Computed values

We ran DFT-PBEsol on L12 Ni3Ge in Pm-3m and found that its longitudinal acoustic velocity (polycrystalline average) is 6.085 km/s, its polycrystalline shear wave velocity is 3.233 km/s and its Debye temperature ΘD from the average sound velocity is 484.3 K.

We ran DFT (LDA) on KCl and found that its longitudinal acoustic velocity (polycrystalline average) is 4.275 km/s, its polycrystalline shear wave velocity is 2.315 km/s and its Debye temperature ΘD from the average sound velocity is 252.8 K. As measured, KCl (Fm-3m) has a longitudinal speed of sound of 3.88 km/s (sylvite), a transverse speed of sound of 2.183 km/s (rock salt, single crystal, 297 K, Hill average of single-crystal elastic constants, resonance) and a Debye temperature of 230 K (approximate).

We ran DFT-r2SCAN on ordered Nb₀.₅Ta₀.₅Mo in Cmmm and found that its longitudinal acoustic velocity (polycrystalline average) is 5.291 km/s, its polycrystalline shear wave velocity is 2.490 km/s and its Debye temperature ΘD from the average sound velocity is 326.7 K.

We ran PET-OMAD-S (machine-learned potential) on rock-salt TaC in Fm-3m and found that its longitudinal acoustic velocity (polycrystalline average) is 5.934 km/s, its polycrystalline shear wave velocity is 3.267 km/s and its Debye temperature ΘD from the average sound velocity is 488.4 K. Experiment gives it a Debye temperature of 572 K (NaCl type, from elastic constants).

When Na4MgZn3As4 in I-42m is calculated with DFT (LDA), the longitudinal acoustic velocity (polycrystalline average) is 4.258 km/s, the polycrystalline shear wave velocity is 2.414 km/s and the Debye temperature ΘD from the average sound velocity is 296.2 K.

When diamond-cubic Ge in Fd-3m (at 1.5 GPa) is calculated with PET-OMAD-S (machine-learned potential), the longitudinal acoustic velocity (polycrystalline average) is 4.791 km/s, the polycrystalline shear wave velocity is 2.711 km/s and the Debye temperature ΘD from the average sound velocity is 318.8 K. When Ge (Fd-3m) at ambient pressure is measured, the longitudinal speed of sound is 5400 m/s (low frequency). When Ge (cubic, Fd-3m) at ambient pressure is measured, the transverse speed of sound is 3.207 km/s (0 K). When Ge (diamond, Fd-3m) at ambient pressure is measured, the Debye temperature is 370 K (0 K).

We ran PET-OMAD-S (machine-learned potential) on B1 RbI and found that its longitudinal acoustic velocity (polycrystalline average) is 2.202 km/s, its polycrystalline shear wave velocity is 1.169 km/s and its Debye temperature ΘD from the average sound velocity is 106.6 K. When it is measured, the longitudinal speed of sound is 2.245 km/s (298 K), the transverse speed of sound is 1.16 km/s (B1, polycrystal) and the Debye temperature is 115 K (calorimetric, fit at T near theta/2).